compound & method & unit cell volume [Å³] \\
\hline
CaSn2Pd (Cmcm, Z = 4, X-ray diffraction) & experiment & 367.6 \\
ZnSnAs2 (I-42d, 16 atoms per cell) & experiment & 400.4 \\